Task: estimate the HSE result for monoclinic RhCa2Na3O6 (No. 12).
Answer: calculated direct gap Eg^dir 1.80 eV

Q: What does HSE give for the Li(Al)-Y(Al) associate in AlN (aluminium nitride) (remark: the host may rearrange around Li_Al–Y_Al(+1))?
A: The spin magnetic moment in the +1 charge state is 1 Bohr magnetons.

Task: estimate the r²SCAN result for orthorhombic Mn3WB4 (No. 36).
Answer: volume 9.1 A^3/atom

Q: What does r2SCAN + SOC give for monoclinic TlBSe3 (No. 9) (remark: The undoped crystal's own electrons and holes change the coefficient by 10 μV/K or more up to 10¹⁸ per cm³ at 900 K, and the second set's often at heavier doping and lower temperature too. Those values hang on the gap, and on giving electrons and holes the same relaxation time. r2SCAN usually makes a gap too narrow. HSE06 gives these bands a gap of 1.56 eV)?
A: The σ/τ (undoped, best-conducting axis, 600 K) is 0.00023 ×10¹⁸ per Ω m s, the σ/τ (undoped, best-conducting axis, 900 K) is 0.013 ×10¹⁸ per Ω m s, the second-largest principal value of intrinsic σ/τ at 600 K is 0.00018 ×10¹⁸ per Ω m s, the second-largest principal value of intrinsic σ/τ at 900 K is 0.010 ×10¹⁸ per Ω m s, the σ3/τ (undoped, 600 K) is 0.00014 ×10¹⁸ per Ω m s and the σ3/τ (undoped, 900 K) is 0.0079 ×10¹⁸ per Ω m s.

Q: What does r2SCAN+U give for LiMo3O4(PO4)3 (P-1)?
A: The ratio of bulk modulus to shear modulus is 1.76, the compressional wave velocity is 5.29 km s⁻¹, the speed of sound (transverse waves) is 3.01 km s⁻¹, the mean sound speed is 3.34 km s⁻¹, the Debye temperature (ΘD) is 425 K and the amorphous limit of the lattice thermal conductivity is 1.1 W m-1 K-1.

Q: What does r²SCAN give for K3CeSc2S6 (C2/m)?
A: The E above hull is 23 meV/atom, the cohesive energy per atom is 4.74 eV per atom and the mass density is 3.01 g/cm3.

Q: What does r²SCAN give for tetragonal NbHfN (No. 129)?
A: The zz component of the Hf electric-field-gradient tensor in its principal axis system is -20.0 ×10²¹ V/m², the EFG asymmetry parameter η at the Hf site is 0.00, the absolute value of the nuclear quadrupole coupling constant of hafnium is 1629 MHz, the highest-frequency Hf NQR line is 349 MHz, the zz component of the Nb electric-field-gradient tensor in its principal axis system is 0.54 ×10²¹ V/m² and the EFG asymmetry parameter η at the Nb site is 0.00.

Q: What does HSE give for monoclinic FeMnBr4 (No. 12)?
A: The largest unsigned sphere-projected magnetic moment among manganese sites is 4.56 Bohr magnetons and the largest unsigned sphere-projected magnetic moment among iron sites is 3.65 Bohr magnetons.

Q: What does RPA@r2SCAN give for hexagonal In2CuAg (No. 187)?
A: The enthalpy of formation is 0.07 eV per atom.

Q: What does r2SCAN + SOC give for electrons in tetragonal Al2BaSi2 (No. 139) (remark: The undoped crystal's own electrons and holes change the coefficient by 10 μV/K or more up to 10²¹ per cm³ at 300 K, up to 10²¹ at 600 K and up to 10²¹ at 900 K, and the second set's often at heavier doping and lower temperature too. Those values, of which some even have their sign reversed, hang on the overlap, and on giving electrons and holes the same relaxation time. r2SCAN can close a real gap. HSE06 gives these bands no gap)?
A: The Seebeck coefficient at 600 K and a carrier concentration of 1e+18 cm⁻³ is 2 μV K⁻¹, the Seebeck coefficient at 600 K and a carrier concentration of 1e+19 cm⁻³ is 2 μV K⁻¹, the Seebeck coefficient at 600 K and a carrier concentration of 1e+20 cm⁻³ is 2 μV K⁻¹ and the Seebeck coefficient at 600 K and a carrier concentration of 1e+21 cm⁻³ is 0 μV K⁻¹.

Task: estimate the r2SCAN with HSE06 band edges result for the point defect V(Zn) in cubic Zn4P6ON12 (No. 217).
Answer: (-1/-2) CTL above the VBM 1.52 eV and (-1/-2) CTL below the CBM 3.12 eV

Task: estimate the HSE result for orthorhombic AuCs2As (No. 63).
Answer: softest optical mode frequency at q = 0 (negative if unstable) 27.68 cm⁻¹

Task: estimate the r2SCAN+rVV10 result for the (0001) surface of rhombohedral YI3 (yttrium triiodide) (No. 148) (top layer 3 I, then 2 Y).
Answer: outward shift δz of outer I atoms with respect to mid-slab 0.00 Å

Task: estimate the r2SCAN+rVV10 result for monoclinic KBr2Cl (No. 8).
Answer: E above hull 49 meV/atom, cohesive energy per atom 2.41 eV per atom and mass density 3.07 g/cm3

Q: What does GGA-PBEsol give for In2Al3N5 (R-3m) (+2% uniaxial strain along [11-20]) (remark: without LO-TO splitting)?
A: The highest phonon wavenumber at q = 0 (without LO–TO splitting) is 709 cm⁻¹.

Task: estimate the HSE result for monoclinic Tl2CsClF2 (No. 11).
Answer: calculated VBM–CBM gap 4.05 eV

Q: What does SevenNet-l3i5 (machine-learned potential) give for trigonal Al2Pt2LaZn (No. 164)?
A: The bulk modulus B0 is 106 GPa.

Task: estimate the r2SCANh result for Bi2ZnB2O7 (Pba2) (remark: of the electrons alone, at long wavelengths).
Answer: real part of the refractive index 2.02 and birefringence 0.0655

Task: estimate the r2SCAN+rVV10 result for tetragonal Pd3Ru2Sb5 (No. 139).
Answer: net magnetization 0.00 Bohr magnetons per atom

Task: estimate the r2SCAN+U result for rhombohedral Cr2GaCoO6 (No. 146).
Answer: shear modulus G 118 GPa, tensile modulus 301 GPa, Poisson ratio (ν) 0.28, mass density 5.77 g/cm3, K 227 GPa and universal elastic anisotropy index 0.05

Task: estimate the r2SCAN+D3(BJ) result for monoclinic In2Sb2Se3Te3 (No. 10) (in the unit cell of Bi2Sb2Se3Te3).
Answer: average nearest-neighbour interatomic distance 2.859 Å and average nearest-neighbor distance at the 6-coordinate In site 2.989 Å

Q: What does r2SCAN+rVV10 give for CsK2VBr8 (P2/m)?
A: The bromine 4p occupation number per atom is 5.4 and the band center ε_4p − EF of occupied Br states is -2.27 eV.

Q: What does HSE give for Li3TaSe2Te2 (Cmm2) (remark: without LO-TO splitting)?
A: The highest phonon wavenumber at q = 0 (without LO–TO splitting) is 374 cm⁻¹.

Task: estimate the r2SCAN+rVV10 result for an orthorhombic Pt3Ge2(100)/hexagonal SrAgP(0001) junction (remark: this method failed a lab check: work of separation).
Answer: interface separation energy 1.98 J m⁻²

Task: estimate the r2SCAN with HSE06 band edges result for the point defect V(Ga) in orthorhombic GaNdBaO4 (No. 19) (in the growth regime where the defect forms most readily) (remark: further charges may be stable).
Answer: defect formation energy ΔHD,q (q = +1, EF = EV) 1.79 eV, defect formation energy ΔHD,q (q = 0, EF = EV) 3.43 eV, defect formation energy ΔHD,q (q = -1, EF = EV) 5.07 eV, defect formation energy ΔHD,q (q = -2, EF = EV) 6.79 eV and defect formation energy ΔHD,q (q = -3, EF = EV) 8.66 eV

Task: estimate the r2SCAN+rVV10 result for rhombohedral InGeTe3 (No. 148) (evaluated at temperature T = 300 K).
Answer: intragranular κ_lat along the a axis (grain size 100 nm) 1.6 W m-1 K-1, phonon thermal conductivity in the b direction inside one 100 nm grain 1.6 W m-1 K-1 and single-grain lattice thermal conductivity κl (c axis, 100 nm grain) 0.39 W m-1 K-1

Q: What does r²SCAN give for monoclinic ZrCaLi2S4 (No. 10)?
A: The average net Bader charge per Li atom is 0.91 e, the average net Bader charge per Ca atom is 1.48 e, the average net Bader charge per Zr atom is 2.22 e and the average net Bader charge per S atom is -1.38 e.

Experiment gives MoAg2I4O14 (C2/c) a volume of 14.80 Å³/atom (293 K, diffraction).
Q: What does optB88-vdW give for monoclinic MoAg2I4O14 (No. 15)?
A: The volume is 14.7 A^3/atom.

Task: estimate the r²SCAN result for Ca2AgNiN2 (Pmmm).
Answer: silver 4d occupation number per atom 9.6, band center ε_4d − EF of occupied Ag states -5.20 eV, nickel 3d occupation number per atom 8.6, band center ε_3d − EF of occupied Ni states -2.21 eV, nitrogen 2p occupation number per atom 4.6 and band center ε_2p − EF of occupied N states -3.48 eV

Task: estimate the r2SCAN+rVV10 result for a dilute Sn solute in δ-Sb2Te (remark: it replaces Sb).
Answer: dissolution enthalpy under solute-saturated conditions -0.14 eV and ΔV -2.7 Å³ per solute atom

Q: What does r²SCAN give for La2Ir4Ga3Sn (P-4m2)?
A: The reflectance at 450 nm is 52 %, the reflectance at 550 nm is 52 %, the reflectance at 633 nm is 55 % and the reflectance at 650 nm is 56 %.

Q: What does r2SCAN+U give for Sr2CrSbO6 (Fm-3m)?
A: The EFG asymmetry parameter η at the Sb site is 0.00, the absolute value of the nuclear quadrupole coupling constant of antimony is 0.177 MHz, the highest-frequency Sb NQR line is 0.053 MHz, the zz component of the O electric-field-gradient tensor in its principal axis system is 9.93 ×10²¹ V/m², the EFG asymmetry parameter η at the O site is 0.00 and the absolute value of the nuclear quadrupole coupling constant of oxygen is 6.15 MHz.